Computed values

manganese nitride Mn4N3 (space group C2/m, #12) / r2SCAN meta-GGA / atomic volume: 10.2 Å3/atom
C7H8CuN4S2 (space group P-1) / r²SCAN+rVV10 / atomic volume: 10.7 Å3/atom [lab value: volume 11.05 Å³/atom (100 K, diffraction)]
ikunolite (Bi4S3) (space group R-3m) / r²SCAN+rVV10 / atomic volume: 28.5 Å3/atom [lab value: volume 27.83 Å³/atom (diffraction)]
Pt2SSeTe2 (space group Cm, #8) / rVV10 / atomic volume: 23.1 Å3/atom
mercury tungsten oxide HgW4O12 (space group Im-3m, #229) / r2SCAN meta-GGA / atomic volume: 13.3 Å3/atom
Nb-Co-Ir compound Nb2Co3Ir3 (space group Amm2, #38) / r2SCAN meta-GGA / atomic volume: 13.8 Å3/atom
PdS (palladium monosulfide) (space group P4_2/mmc, #131) / r2SCAN meta-GGA / atomic volume: 18.9 Å3/atom [lab value: PdS (P42/m): volume 17.07 Å³/atom (diffraction)]
K4Cu2Te2S (space group P-1) / r2SCAN meta-GGA / atomic volume: 32.2 Å3/atom
sodium tungsten bromide Na2WBr6 (space group Fm-3m, #225) / r2SCAN meta-GGA / atomic volume: 29.7 Å3/atom
lead plutonium titanium oxide PbPuTiO6 (space group P-31c, #163) / r2SCAN meta-GGA / atomic volume: 14.8 Å3/atom
Nb-Mn compound NbMn2 (space group I4/mmm, #139), non-spin-polarized / r²SCAN+rVV10 / atomic volume: 13.0 Å3/atom
calcium zinc oxide Ca2ZnO3 (space group Cmc2_1, #36) / r2SCAN meta-GGA / atomic volume: 14.7 Å3/atom
Ca4As2S (space group I-42d) / r²SCAN+rVV10 / atomic volume: 24.2 Å3/atom
Na3ZrV2S6 (space group C2/m) / r2SCAN meta-GGA / atomic volume: 18.9 Å3/atom
AuIn4SbAs4 (space group Imm2, #44) / HSE06 hybrid DFT / atomic volume: 28.8 Å3/atom
W-Mo-Cr compound WMoCr (space group Amm2, #38) / r2SCAN meta-GGA / atomic volume: 14.4 Å3/atom
ZnTiF6 (space group Fm-3m), -1.5% biaxial strain in the (001) plane / PET-MAD-S 1.6 (machine-learned potential) / atomic volume: 14.2 Å3/atom
Ni2SrGeP (space group I4mm, #107) / r2SCAN meta-GGA / atomic volume: 16.9 Å3/atom
CsNaWBr6 (space group P-31c) / r²SCAN+U+rVV10 / atomic volume: 38.5 Å3/atom
Rb2AsBr5 (space group I4mm) / r²SCAN+D4 / atomic volume: 36.1 Å3/atom
TaNbSi2C4 (space group P3m1, #156), [11-20] axis strained uniaxially by -2.4% / optB88-vdW / atomic volume: 12.3 Å3/atom
BeCeGeH (space group P4/nmm, #129) / r2SCAN meta-GGA / atomic volume: 15.2 Å3/atom
Nb-Ta-V compound Nb2TaV3 (space group R-3m, #166) / HSE06 hybrid DFT / atomic volume: 15.8 Å3/atom
hexagonal Gd2O3 (space group P-3m1) / SOGGA11 / atomic volume: 14.4 Å3/atom [lab value: Gd2O3 (Ia-3): volume 15.70 Å³/atom (diffraction)]